With r²SCAN+rVV10, we obtain for C11H19N3O3 (P1) a me* (DOS) of 4.7 mₑ, an effective density of states at the conduction band edge at 300 K of 2.6e+20 cm⁻³, a splitting between the lowest and second-lowest conduction bands of 0.20 eV, an effective hole mass of 11 mₑ, a hole DOS mass mdh of 9.5 mₑ and an effective DOS Nv (T = 300 K) of 7.3e+20 cm⁻³. Calculations on Al3 Au1 Ca3 Si2 (P-62m) with r2SCAN yield an αs (opaque sample) of 45 %, a daylight transmission at 10 nm thickness of 15 %, a hyperbolic spectral bandwidth Δ(ħω) of 0.00 eV and a mean imaginary dielectric constant ε₂ due to interband transitions at wavelengths of 800 to 2500 nm of 15. With r2SCAN, we obtain for Ag2 O3 Sr2 (Pmmn) a density ρ of 6.47 g/cm3, an energy relative to competing phases of 28 meV atom⁻¹, an E_coh of 4.33 eV/atom and a density of states at the Fermi level of 0.11 per eV per atom. With r²SCAN with spin–orbit coupling, we obtain for gallium orthotantalate (GaTaO4) (I4_1md) a spin splitting ΔEVB of 0.00 meV, a SOC-induced conduction-band spin splitting of 18 meV and a conduction-band spin-splitting coefficient α of 0.22 eV Å. With r2SCAN, we obtain for H7 Mg3 Re1 (P6_3/mmc) an electron band mass of 1.10 mₑ. Calculations on Rb2Hg2PdCl8 (C2/m) with r²SCAN+rVV10 and r²SCAN yield a Raman shift of the strongest line of 278 cm-1, an area % of the strongest Raman peak of 35, an absolute Raman scattering efficiency of the strongest line of 620 ×10⁻⁹ per cm per sr, a sum of the scattering efficiencies of all Raman lines of 1800 ×10⁻⁹ per cm per sr and an average electronic dielectric constant of 3.38. With r2SCAN, we obtain for In4 N3 P1 (Cm) (remark: doubtful: the result may have an error that comes from the set-up or the analysis) an avg. 1NN shell distance (In site) of 2.227 Å. Calculations on KBS2 (R-3c) with r2SCAN yield an elastic stiffness constant C11 of 34.0 GPa, an elastic stiffness constant C12 of 18.8 GPa, an elastic stiffness constant C13 of 11.9 GPa, an elastic stiffness constant C33 of 19.0 GPa, an elastic stiffness constant C44 of 5.3 GPa and an elastic stiffness constant C14 of -1.4 GPa. With LDA, we obtain for the Cu2 Mo1 Ni1(110) surface (P4mm) (slab thickness = 9.1 Å) a density of states within about 0.2 eV of the Fermi energy of 0.811 states/eV per atom. With r2SCAN, we obtain for Al1 Ni1 Pt1 Ti1 (F-43m) a DOS(EF) of 0.79 per eV per atom. Calculations on Na2TlPSe4 (P-421c) with r²SCAN+rVV10 yield an EFG tensor eigenvalue Vzz for P of -0.28 ×10²¹ V/m², an asymmetry parameter η of the P EFG tensor of 0.00, an EFG tensor eigenvalue Vzz for Se of 46.8 ×10²¹ V/m² and an asymmetry parameter η of the Se EFG tensor of 0.18. Calculations on ordered ScHf0.5Zr2Ti0.5 (P4/mmm) with r²SCAN with spin–orbit coupling yield a m_orb(Zr) for M ∥ b of -0.003 μ_B. With r2SCAN, we obtain for RbICl2 (R-3m) a lowest optical phonon frequency at Γ (imaginary shown as negative) of 35.96 cm-1. Calculations on Ba2 Cu1 Ge4 Pt3 (P-4m2) with r2SCAN yield an electronic density of states N(EF) with SO coupling of 0.52 per eV per atom. With r2SCAN, we obtain for Al1 Be2 F8 Rb1 (R-3m) a ΔEf of -3.6 eV/atom. With r2SCAN, we obtain for Au1 Pb1 Y1 (F-43m) a number of 6p electrons per lead atom in filled states of 3.1 and an occupied Pb 6p band center relative to the Fermi level of -2.66 eV. With r2SCAN, we obtain for As2 Mg1 (I4_122) (calculated at 300 K) a median free path of the heat carriers of 69 nm, a median group speed of heat-conducting phonon modes of 2.1 km/s and a κ-weighted median phonon relaxation time of 30 ps. With r2SCAN, we obtain for a-SnO2-ZnO-In2O3-Ga2O3 (26.1 mol% ZnO, 10.2 mol% In2O3 and 3.4 mol% Ga2O3, balance SnO2) (remark: a learned potential made the glass) a static k value of 15.0. With r²SCAN+rVV10, we obtain for P2S7 (P21/c) an electron band mass of 1.60 mₑ. Calculations on Na4FeO4 (P-1) with r2SCAN yield a me* (DOS) of 8.0 mₑ, an effective density of states at the conduction band edge at 300 K of 5.6e+20 cm⁻³, an E(next same-spin CB) − E(lowest CB) of 0.01 eV, an effective hole mass of 4.4 mₑ, a hole DOS mass mdh of 8.2 mₑ and an effective DOS Nv (T = 300 K) of 5.9e+20 cm⁻³. Calculations on a Be atom occupying a B lattice site in B2 S6 Sr3 (C2/c) with r²SCAN with HSE06 band edges yield a zero-phonon energy for electron capture at a centre of charge 0 of 2.40 eV, a reorganization energy for electron capture by the q = 0 defect of 0.90 eV, a mean phonon energy ħω for electron capture at q = 0 of 34 meV, a lower limit on the Huang–Rhys factor for electron capture by a center of charge 0 of 26.3, a classical barrier for nonradiative electron capture in the 0 charge state of 0.63 eV and a photoluminescence peak energy for radiative recombination of a conduction-band electron with the defect in charge state 0 of 1.50 eV. Calculations on Ca6 Se5 Te1 (C2/m) with HSE06 yield a high-frequency dielectric constant ε∞ of 5.15, a refractive index of 2.27, a birefringence of 0.001, a reflectivity below the band gap of 0.151 and an electronic part of the polarisability (αel) of 44.5 Å³ per formula unit. Calculations on Cr1 Na2 Te6 Ti2 (P-1) with r²SCAN+rVV10 yield a local magnetic moment on Cr of 3.13 μ_B and a local magnetic moment on Ti of 0.55 μ_B. Calculations on C8H16N2O6 (P21/c) with r²SCAN+rVV10 yield a number of 2p electrons per carbon atom in filled states of 2.5, a normalized first moment of the occupied C 2p projected density of states about the VBM of -6.19 eV, a number of 1s electrons per hydrogen atom in filled states of 0.5, a normalized first moment of the occupied H 1s projected density of states about the VBM of -6.76 eV, a number of 2p electrons per oxygen atom in filled states of 4.8 and a normalized first moment of the occupied O 2p projected density of states about the VBM of -4.22 eV. With r2SCAN, we obtain for ordered LaPt2Ge1.5Si0.5 (P-4m2) a DOS(EF) of 0.52 per eV per atom. With rev-vdW-DF2, we obtain for LaAg3Al2 (P6/mmm) a mean atomic volume of 21 A^3/atom. In experiments on LaAg3Al2 (P6/mmm), the volume is 20.21 Å³/atom (diffraction). With HSE06, we obtain for a disordered solid solution of Sn(S0.7405Te0.2595)2 (P-3m1) a theoretical bandgap energy of 1.0 eV. With r²SCAN+rVV10 shifted to the HSE06 gap, we obtain for Ga2 Mg2 Se5 (P-3m1) a long-wavelength index of refraction of 2.53, a high-frequency dielectric constant ε∞ of 6.38, a 589 nm refractive index of 2.73, a long-wavelength birefringence of 0.132, an optical anisotropy Δn (589 nm) of 0.276 and a threshold energy for direct absorption of 1 per micrometer of 2.11 eV. Calculations on pyrochlore Lu2V2O7 (Fd-3m) (at 6 GPa) with PBEsol yield a lowest optical phonon frequency at Γ (imaginary shown as negative) of -312.7 cm-1. Calculations on Mo1 Si4 Ta5 (P4/m) with PET-OMat-S (machine-learned potential) (remark: without LO-TO splitting) yield an ω_max(Γ) of 457 cm-1. Calculations on Ca1 La2 Zn1 (P4mm) with r2SCAN yield a mean atomic volume of 32 A^3/atom. With r²SCAN+U, we obtain for the Mn1 O8 Si2 Sr3(0001) surface (P-3m1) (O termination above half a plane of Sr and Si) a change in distance of the outermost O atoms from the slab midplane on relaxation of -0.11 Å.